With PBEsol+DMFT, we obtain for Co2SiGe2 (P-3m1) a Sommerfeld parameter γ of 6.705 mJ/(mol K²).
With PBEsol+DMFT, we obtain for VPd2Pt (P4/mmm) (-2.4% biaxial strain in the (100) plane) a Sommerfeld parameter γ of 50.84 mJ/(mol K²).
With PBEsol+DMFT, we obtain for MoWGe4 (Cmmm) a Sommerfeld parameter γ of 3.084 mJ/(mol K²).
With PBEsol+DMFT, we obtain for Ga2Ni2ScLa (P-3m1) a Sommerfeld parameter γ of 16.944 mJ/(mol K²).
With PBEsol+DMFT, we obtain for Hf4TiPt3 (Cmmm) a Sommerfeld parameter γ of 27.232 mJ/(mol K²).
With PBEsol+DMFT, we obtain for Ag5Ti (P4/mmm) (on the lattice of ZrAg5) a Sommerfeld parameter γ of 16.278 mJ/(mol K²).
Calculations on AlGa2Ru3(0 1 0) surface (Cmmm) (12.7 Å film) with PBEsol+DMFT yield a Sommerfeld parameter γ of 19.854 mJ/(mol K²).
Calculations on Co2Ta (I4/mmm) with PBEsol+DMFT yield a Sommerfeld parameter γ of 50.37 mJ/(mol K²).
Calculations on Pd2CaP2 (P4/mmm) with PBEsol+DMFT yield a Sommerfeld parameter γ of 3.590 mJ/(mol K²). As measured, Pd2CaP2 (I4/mmm) has a Sommerfeld coefficient of 6.2 mJ/(mol K²) (by low-temperature heat capacity, on a single crystal).
With PBEsol+DMFT, we obtain for Al5Ni3Pt2(1 1 0) surface (P4/mmm) (4.2 Å film) a Sommerfeld parameter γ of 19.24 mJ/(mol K²).
With PBEsol+DMFT, we obtain for Ni3S (C2/m) (at 15 GPa) a Sommerfeld parameter γ of 13.144 mJ/(mol K²).
With PBEsol+DMFT, we obtain for MoHfTi2Se8 (Cm) a Sommerfeld parameter γ of 12.68 mJ/(mol K²).
Calculations on NiCo5Ir (I4mm) with PBEsol+DMFT yield a Sommerfeld parameter γ of 80.15 mJ/(mol K²).
With PBEsol+DMFT, we obtain for the (10-10) surface of Hf2VC3 (P-3m1) (10.9 Å film) a Sommerfeld parameter γ of 7.758 mJ/(mol K²).
With PBEsol+DMFT, we obtain for Ni2VTe6 (C2/m) (at 6 GPa) a Sommerfeld parameter γ of 44.019 mJ/(mol K²).
With PBEsol+DMFT, we obtain for ruthenium(10-11) surface (Ru) (4.1 Å film) a Sommerfeld parameter γ of 3.300 mJ/(mol K²).
Calculations on MoTi3CN3 (Pmm2) with PBEsol+DMFT yield a Sommerfeld parameter γ of 9.184 mJ/(mol K²).
Calculations on orthorhombic lutetium nickelate (LuNiO3) (+6.75% shear strain between [010] and [100]) with PBEsol+DMFT yield a Sommerfeld parameter γ of 13.800 mJ/(mol K²).
With PBEsol+DMFT, we obtain for 2H-niobium disulfide (NbS2) a Sommerfeld parameter γ of 7.686 mJ/(mol K²). As measured, NbS2 (P63/mmc) has a Sommerfeld coefficient of 18.39 mJ/(mol K²) (below 10 K, from the heat capacity, on a polycrystal).
With PBEsol+DMFT, we obtain for the (100) surface of MgPt2Ni (I4/mmm) (3.9 Å film) a Sommerfeld parameter γ of 13.912 mJ/(mol K²).
With PBEsol+DMFT, we obtain for IrFe5 (Amm2) (+0.75% shear strain between [100] and [001]) a Sommerfeld parameter γ of 26.868 mJ/(mol K²).
With PBEsol+DMFT, we obtain for Co2YP2(1 0 0) surface (P4/nmm) (3.9 Å film) a Sommerfeld parameter γ of 16.300 mJ/(mol K²).
Calculations on TiYLa2 (Pmmm) with PBEsol+DMFT yield a Sommerfeld parameter γ of 17.840 mJ/(mol K²).
Calculations on FeNb5(1 0 0) surface (Cmmm) (4.5 Å film) with PBEsol+DMFT yield a Sommerfeld parameter γ of 21.402 mJ/(mol K²).